formula; symmetry; case; method; mean atomic volume [Å³ per atom]; experimental value
Ga2S2Te; I4_1md; -; r2SCAN; 26.0; -
CdZnSeTe; Pmm2; -; PET-OMAD-S (machine-learned potential); 28.0; -
HfFe6Ir; P4/mmm; -; PBEsol; 12.5; -
rocksalt AgBr; -; -; PBEsol; 22.9; volume 24.07 Å³/atom (diffraction)
Rh3Zn; Cmmm; -; r2SCAN; 13.6; -
FeSnF4; P2_1/c; -; r²SCAN+U; 14.0; -
Y6Ru2Cu; Immm; -; r2SCAN; 25.0; -
Ge4Zn2O4Br3Cl; P1; pressure: 4 GPa; rev-vdW-DF2; 16.9; -
ordered Y2Se0.5Te2.5; C2/m; ε_biax = +2.4% in the (010) plane; r2SCAN; 35.4; -
Fe3CoGa; R-3m; -; r²SCAN+rVV10; 11.7; -
CuGa3As2Te2; P-4m2; -; HSEsol; 24.4; -
Tl2UCl6; C2/m; -; r²SCAN+U; 31.6; -
K2BaAm2O7; I4/mmm; -; r2SCAN; 16.9; -
Sr4Hf3O10; I4/mmm; +1% biaxial strain in the (110) plane; MACE-MPA-0 (machine-learned potential); 14.9; -
Mg2Sn3S3Se2; R-3m; -; SOGGA; 22.2; -
α-Si3N4; -; -; r2SCAN; 10.4; volume 10.49 Å³/atom (diffraction)
CoPd2Al2; Cmmm; -; r2SCAN; 13.6; -
Mo4Al3; I4/mmm; -; rSCAN; 15.3; -
Y2MnCoGe2C; Cm; -; r2SCAN; 16.6; -
LiCu2AsSe4; I-42m; -; r2SCAN; 22.2; -
PrCoCuB2; F222; -; PET-OMat-S (machine-learned potential); 13.3; -
U2AmO6; P2; -; r²SCAN+U; 13.5; -
Li2Mg3MnO6; C2/m; -; r²SCAN+U; 8.7; -
K2GeBr4; C2/m; ε_biax = -1% in the (001) plane; PBEsol; 30.6; -